Calculated properties

1. Hf2CrAl (P4/mmm): r2SCAN volume magnetization μ0M 0.12 T, spin polarization P at the Fermi energy -72 %
2. Ra2EuTeO6 (Fm-3m): r2SCAN ε2 at 3 eV excluding the intraband (Drude) term 1.1, ε2 at 5 eV excluding the intraband (Drude) term 0.98
3. layered lithium cobaltate, (0001) facet, nonmagnetic calculation: r²SCAN+U surface energy γ 1.3 J/m2
4. Zr3Ni3Sb4 (I-43d): r²SCAN's bands fitted to HSE06's (with spin-orbit coupling) SOC-included HSE06 gap of the input bands 0.55 eV
5. CoOF3 (C2/m): r²SCAN+U+rVV10 shifted to the HSE06 gap photon energy at which the direct absorption coefficient reaches 1 μm⁻¹ 2.82 eV, calculated absorption edge offset above Eg 0.04 eV, photon energy at which the direct absorption coefficient reaches 10 μm⁻¹ 3.00 eV, coefficient of direct absorption for 589 nm light 0.00 per μm, photovoltaic efficiency limit of a 0.5 μm film from direct optical transitions 4.3 %
6. vanadium(IV) oxide (Pnma): r²SCAN+U occupation n_3d per V atom 2.9, occupied V 3d band center relative to the valence band maximum -3.52 eV, occupation n_2p per O atom 4.8, occupied O 2p band center relative to the valence band maximum -3.89 eV
7. Rb2SrThS4 (P2/m), Y(Th), growth conditions giving the lowest defect formation energy: r²SCAN+rVV10 with HSE06 band edges E_form at the VBM (q = +1) 0.69 eV, E_form at the VBM (q = 0) 0.88 eV, E_form at the VBM (q = -1) 1.75 eV
8. indium(III) fluoride (R-3c), r²SCAN-relaxed geometry: RPA cohesive energy per atom 3.85 eV per atom; vs measured: cohesive energy = 4.31 eV per atom (heats of formation)
9. Ag2SnTeS2 (Cmc21): r²SCAN+rVV10 highest phonon frequency ω_max 372 cm-1, highest zone-center longitudinal optical phonon frequency 372 cm-1, average phonon wavenumber 142 cm-1, θD (from mean phonon frequency) 272 K, maximum phonon gap 82 cm-1, zero-point energy correction 26.4 meV per atom
10. C18H20N4NiO6 (P-1): r²SCAN+rVV10 shifted to the HSE06 gap n∞ 1.75, electronic part of the relative permittivity (εel) 3.05, refractive index n (λ = 589 nm) 1.78, long-wavelength refractive-index anisotropy 0.303, birefringence at a wavelength of 589 nm 0.336, Vd 29
11. Ca2MgNi2 (C2/c): r2SCAN partial DOS of Ca 3d states at EF per eV and Ca atom 0.27, partial DOS of Ni 3d states at EF per eV and Ni atom 0.37
12. ZnNi2Se3 (P-3m1): r2SCAN mean atoms-in-molecules (AIM) basin volume for Zn 15.5 Å3, mean atoms-in-molecules (AIM) basin volume for Ni 11.8 Å3, mean atoms-in-molecules (AIM) basin volume for Se 21.9 Å3
13. Cr2USe6 (C2/m): r²SCAN+rVV10 volume magnetization μ0M 0.33 T
14. GeSiCSn (Pmc21), Sb substituting for Sn, 1 in 8: HISS DOS within ~0.4 eV of EF 0.093 states/eV per atom
15. Cs2KPaF8 (I-4m2): HSE06 calculated direct band gap 6.73 eV, calculated energy gap including spin-orbit interaction 6.52 eV, calculated smallest direct gap including spin–orbit coupling (SOC) 6.52 eV
16. amorphous GeSiSe (atomic ratio Ge:Si:Se = 26:5:69): r²SCAN+rVV10 (remark: a learned potential made the glass; this method failed its lab check; its conductivities tend to be low) Allen–Feldman thermal conductivity κAF at T = 100 K 0.124 W/(m·K), Allen–Feldman thermal conductivity κAF at T = 150 K 0.133 W/(m·K), Allen–Feldman thermal conductivity κAF at T = 200 K 0.137 W/(m·K), Allen–Feldman thermal conductivity κAF at T = 250 K 0.139 W/(m·K), Allen–Feldman thermal conductivity κAF at T = 400 K 0.142 W/(m·K), Allen–Feldman thermal conductivity κAF at T = 500 K 0.143 W/(m·K)
17. Mn3RuN (Pmmm): r2SCAN partial DOS of Mn 3d states at EF per eV and Mn atom 0.43, partial DOS of Ru 4d states at EF per eV and Ru atom 0.95, partial DOS of N 2p states at EF per eV and N atom 0.13
18. β-ZnP2 (P21/c), Al substituting for P (site 3 of 4), 1 in 16: HSE06 calculated widest DOS gap near the Fermi level EF 0.423 eV, calculated ε(lowest unoccupied) − ε(highest occupied) 0.423 eV; vs measured: undoped ZnP2 (beta, monoclinic, P21/c): band gap = 1.6 eV (exciton optical spectroscopy)
19. LaYSc6 (P-6m2): r2SCAN avg. Bader charge (La) 0.03 e
20. CsSmSe2 (R-3m): r²SCAN+rVV10 me* in the ab plane 0.44 m₀, conduction-band effective mass along c 0.59 m₀
21. Rb2Bi2O5 (P1): r2SCAN electron DOS effective mass 2.0 m₀, CB effective density of states at room temperature 7.3e+19 cm⁻³, CB1–CB2 separation 1.78 eV, hole effective mass mh* 11 m₀, mh* (DOS) 17 m₀, effective density of states in the valence band at room temperature 1.7e+21 cm⁻³
22. amorphous La21.8Hf12.4Al3.4O62.5: r²SCAN with HSE06's shift (remark: a learned potential made the glass) calculated Tauc gap 5.375 eV, n(633 nm) 2.039
23. IrRhZnAl (F-43m), -2.4% isotropic strain within the (110) plane: HSEsol+SOC calculated VBM–CBM gap 0.0 eV
24. La3SeS3 (R-3): r²SCAN+rVV10 S 3p-band center vs. EF (occupied states) -4.06 eV